SrPd$_{3}$Zn$_{2}$ (space group P6/mmm, hexagonal) (at: L) was studied in r2SCAN, harmonic, where its upper bound over lower bound of the lowest forbidden phonon frequency range (DFT-r2SCAN, 1 if there is none) equals 1.06, its vibrational zero-point energy at the r²SCAN level equals 24.8 meV/atom, its DFT (r2SCAN) vibrational entropy at T = 298 K equals 232.8 J/(mol K) and its r²SCAN minimum phonon frequency at L (imaginary frequencies reported as negative) equals 35 1/cm.
Within r2SCAN, harmonic, ThCo$_{2}$B$_{2}$ (space group I4/mmm, tetragonal) is found to have an upper bound over lower bound of the lowest forbidden phonon frequency range (DFT-r2SCAN, 1 if there is none) of 1.32, a vibrational zero-point energy at the r²SCAN level of 61.1 meV/atom and a DFT (r2SCAN) vibrational entropy at T = 298 K of 108.0 J/(mol K).
As measured, CaTiO3 (Pnma) has a standard entropy of 93.7 J/(mol K) (298 K). Within r2SCAN, harmonic, calcium titanate (CaTiO3) (space group R3c, rhombohedral) is found to have an upper bound over lower bound of the lowest forbidden phonon frequency range (DFT-r2SCAN, 1 if there is none) of 1.26, a vibrational zero-point energy at the r²SCAN level of 65.4 meV/atom and a DFT (r2SCAN) vibrational entropy at T = 298 K of 93.5 J/(mol K).
Within r2SCAN+rVV10, harmonic, Al(OH)F2·H2O (space group Cmc21) is found to have an upper bound over lower bound of the lowest forbidden phonon frequency range (DFT-r2SCAN, 1 if there is none) of 1.09, a vibrational zero-point energy at the r²SCAN level of 163.7 meV/atom and a DFT (r2SCAN) vibrational entropy at T = 298 K of 87.2 J/(mol K).
Ti(SCN)$_{2}$Cl$_{2}$ (space group P$\bar{1}$, triclinic) was studied in r2SCAN+D4, harmonic, where its upper bound over lower bound of the lowest forbidden phonon frequency range (DFT-r2SCAN, 1 if there is none) equals 1.12, its vibrational zero-point energy at the r²SCAN level equals 77.3 meV/atom and its DFT (r2SCAN) vibrational entropy at T = 298 K equals 242.1 J/(mol K).
Within r2SCAN+rVV10, harmonic, CsAuTe (space group Pmma, orthorhombic) (element: Te) is found to have an upper bound over lower bound of the lowest forbidden phonon frequency range (DFT-r2SCAN, 1 if there is none) of 1.28, a vibrational zero-point energy at the r²SCAN level of 13.9 meV/atom, a DFT (r2SCAN) vibrational entropy at T = 298 K of 167.1 J/(mol K), a centroid of the Te-projected phonon DOS calculated with r2SCAN of 100 1/cm, an average force constant of the Te atoms from the r2SCAN meta-GGA of 99 N/m and an RMS displacement of Te along one axis at 0 K (r2SCAN) of 0.0462 Å.
Sr2AlNbO6 (space group Fm-3m) was studied in r2SCAN, harmonic, where its upper bound over lower bound of the lowest forbidden phonon frequency range (DFT-r2SCAN, 1 if there is none) equals 1.17, its vibrational zero-point energy at the r²SCAN level equals 65.3 meV/atom and its DFT (r2SCAN) vibrational entropy at T = 298 K equals 199 J/(mol K).
Within r2SCAN, harmonic, K5Ag2Se2Cl3 (space group I4/mmm) is found to have an upper bound over lower bound of the lowest forbidden phonon frequency range (DFT-r2SCAN, 1 if there is none) of 1, a vibrational zero-point energy at the r²SCAN level of 19.8 meV/atom and a DFT (r2SCAN) vibrational entropy at T = 298 K of 533 J/(mol K).
cubic rubidium hexafluorotitanate (Rb2TiF6) was studied in r2SCAN+rVV10, harmonic, where its upper bound over lower bound of the lowest forbidden phonon frequency range (DFT-r2SCAN, 1 if there is none) equals 1.14, its vibrational zero-point energy at the r²SCAN level equals 45.4 meV/atom, its DFT (r2SCAN) vibrational entropy at T = 298 K equals 280.8 J/(mol K) and its C$_{V}$(298 K) from r2SCAN harmonic phonons equals 192.6 J/(mol K).
Within r2SCAN, harmonic, HfIrGe (space group Pnma, orthorhombic) (element: Ge) is found to have an upper bound over lower bound of the lowest forbidden phonon frequency range (DFT-r2SCAN, 1 if there is none) of 1.28, a vibrational zero-point energy at the r²SCAN level of 27.3 meV/atom, a DFT (r2SCAN) vibrational entropy at T = 298 K of 111.6 J/(mol K), a centroid of the Ge-projected phonon DOS calculated with r2SCAN of 215 1/cm, an average force constant of the Ge atoms from the r2SCAN meta-GGA of 213 N/m and an RMS displacement of Ge along one axis at 0 K (r2SCAN) of 0.0362 Å.
LuPdSn (space group P$\bar{6}$2m, hexagonal) (element: Sn) was studied in r2SCAN, harmonic, where its upper bound over lower bound of the lowest forbidden phonon frequency range (DFT-r2SCAN, 1 if there is none) equals 1.05, its vibrational zero-point energy at the r²SCAN level equals 20.8 meV/atom, its DFT (r2SCAN) vibrational entropy at T = 298 K equals 127.2 J/(mol K), its centroid of the Sn-projected phonon DOS calculated with r2SCAN equals 128 1/cm, its average force constant of the Sn atoms from the r2SCAN meta-GGA equals 125 N/m and its RMS displacement of Sn along one axis at 0 K (r2SCAN) equals 0.0358 Å.
K$_{2}$Na$_{2}$BaSb$_{2}$ (space group R$\bar{3}$m, rhombohedral) (element: Ba) was studied in r2SCAN, harmonic, where its upper bound over lower bound of the lowest forbidden phonon frequency range (DFT-r2SCAN, 1 if there is none) equals 1.3, its vibrational zero-point energy at the r²SCAN level equals 18.5 meV/atom, its DFT (r2SCAN) vibrational entropy at T = 298 K equals 329.0 J/(mol K), its centroid of the Ba-projected phonon DOS calculated with r2SCAN equals 63 1/cm and its average force constant of the Ba atoms from the r2SCAN meta-GGA equals 41 N/m.
Within r2SCAN, harmonic, Ti5ON4 (space group R-3m) is found to have an upper bound over lower bound of the lowest forbidden phonon frequency range (DFT-r2SCAN, 1 if there is none) of 1.08, a vibrational zero-point energy at the r²SCAN level of 68.8 meV/atom and a DFT (r2SCAN) vibrational entropy at T = 298 K of 169 J/(mol K).
Experiment gives GaO(OH) (Pnma) a standard entropy of 51.6 J/(mol K) (298.15 K, low-temperature heat capacity calorimetry). beta-gallium oxyhydroxide (GaO(OH)) was studied in r2SCAN+rVV10, harmonic, where its upper bound over lower bound of the lowest forbidden phonon frequency range (DFT-r2SCAN, 1 if there is none) equals 1.62, its vibrational zero-point energy at the r²SCAN level equals 133.1 meV/atom, its DFT (r2SCAN) vibrational entropy at T = 298 K equals 48.8 J/(mol K) and its C$_{V}$(298 K) from r2SCAN harmonic phonons equals 57.2 J/(mol K).
SbIO$_{6}$ (space group R$\bar{3}$, rhombohedral) (element: Sb) was studied in r2SCAN+rVV10, harmonic, where its upper bound over lower bound of the lowest forbidden phonon frequency range (DFT-r2SCAN, 1 if there is none) equals 1.24, its vibrational zero-point energy at the r²SCAN level equals 78.1 meV/atom, its DFT (r2SCAN) vibrational entropy at T = 298 K equals 125.6 J/(mol K), its centroid of the Sb-projected phonon DOS calculated with r2SCAN equals 236 1/cm, its average force constant of the Sb atoms from the r2SCAN meta-GGA equals 534 N/m and its RMS displacement of Sb along one axis at 0 K (r2SCAN) equals 0.028 Å.
LaNiGe3 (space group I4mm) was studied in r2SCAN, harmonic, where its upper bound over lower bound of the lowest forbidden phonon frequency range (DFT-r2SCAN, 1 if there is none) equals 1, its vibrational zero-point energy at the r²SCAN level equals 27.9 meV/atom and its DFT (r2SCAN) vibrational entropy at T = 298 K equals 178.5 J/(mol K).